Compound; Space group; Functional; Result; lab value
VP2O7; Fdd2; r2SCAN+U; "Néel temperature 1.9 K; mean-field ordering temperature 2.7 K; Weiss temperature θ_W -1.8 K; total magnon bandwidth W_mag 1.6 meV; maximum magnon velocity 0.71 km s⁻¹; minimum spin-wave velocity 0.37 km s⁻¹"; VP2O7 (C2/c): Néel temperature 1.93 K (from the ³¹P NMR relaxation rate, on a polycrystal)
TiCr2O5; C2/c; r2SCAN+U; "Néel temperature 63 K; mean-field ordering temperature 175 K; Weiss temperature θ_W -59 K; total magnon bandwidth W_mag 31 meV; maximum magnon velocity 6.9 km s⁻¹; minimum spin-wave velocity 4.0 km s⁻¹"; -
KCuCO3F; Pmc2_1; r2SCAN+U; "Néel temperature 39 K; mean-field ordering temperature 166 K; Weiss temperature θ_W -169 K; total magnon bandwidth W_mag 86 meV; maximum magnon velocity 51 km s⁻¹; minimum spin-wave velocity 2.6 km s⁻¹"; -
A-site-ordered perovskite Al4Mn3YO12; -; r2SCAN+U; "Néel temperature 21 K; mean-field ordering temperature 39 K; Weiss temperature θ_W -55 K; total magnon bandwidth W_mag 5.4 meV; maximum magnon velocity 1.5 km s⁻¹"; -